Calculated properties

formula; space group; system; method; result; expt.
Ca1 Np1 O6 Rb2; Fm-3m, cubic; -; DFT-r2SCAN; "wavelength at the reflectance minimum 420 nm; dip reflectivity R_dip 18 %"; -
La2 Mg1 S5 Zn1; Cmc2_1, orthorhombic; hole carriers; HSE06 + SOC; maximum S²σ/τ at 300 K for abs(S) ≥ 100 μV/K 6.8 ×10¹⁰ W/(m K² s); -
Be1 Ge1 N2; Pna2_1, orthorhombic; N_Ge; r2SCAN with HSE06 band edges; "no. of unpaired electrons for defect charge +1 0.00; no. of unpaired electrons for defect charge 0 1; no. of unpaired electrons for defect charge -1 0.00; no. of unpaired electrons for defect charge -2 1; no. of unpaired electrons for defect charge -3 0.00"; -
Ag3 Au2 Zn8; R-3m, rhombohedral; -; DFT-r2SCAN; DOS(EF) (with SOC) 0.25 per eV per atom; -
F6 Mg1 Sn2; P2_1/c, monoclinic; free carriers (electrons); r2SCAN + SOC; "thermoelectric power at 300 K and a carrier density of 1e+18 cm⁻³ -555 μV K⁻¹; thermoelectric power at 300 K and a carrier density of 1e+19 cm⁻³ -359 μV K⁻¹; thermoelectric power at 300 K and a carrier density of 1e+20 cm⁻³ -182 μV K⁻¹; thermoelectric power at 300 K and a carrier density of 1e+21 cm⁻³ -58 μV K⁻¹"; -
Ge1 In1 Sb1 Te4; Pnma, orthorhombic; -; DFT-HSE06; calculated direct band gap 0.31 eV; -
K2 S4 Sn1 Sr1; I-42m, tetragonal; -; r2SCAN+D3(BJ); calculated direct gap Eg,dir 3.013 eV; -
trigonal Se; P3121; -; r2SCAN+D3(BJ); average volume per atom 27.1 Å³ per atom; volume 27.26 Å³/atom (diffraction)
Ca2Pd4SnSb3; P-4m2; -; DFT-r2SCAN; "reflectance at 450 nm 27 %; reflectance at 550 nm 52 %; reflectance at 633 nm 62 %; reflectance at 650 nm 64 %"; -
Hf1 Nb1 Ru2; P4/mmm, tetragonal; -; DFT-r2SCAN; "ε1 at 633 nm 13; ε″(633 nm) 23"; -
Sc2Se3; C2/m; holes; HSE06 + SOC; "peak thermoelectric power factor per relaxation time at 300 K 4.9 ×10¹⁰ W/(m K² s); peak thermoelectric power factor per relaxation time at 600 K 13 ×10¹⁰ W/(m K² s); peak thermoelectric power factor per relaxation time at 900 K 23 ×10¹⁰ W/(m K² s)"; -
Al1 Ba1 Ga1 Te4; P4/nbm, tetragonal; vanadium on the Ga site; r2SCAN+rVV10 with HSE06 band edges; "no. of unpaired electrons for defect charge +1 1; no. of unpaired electrons for defect charge 0 2"; -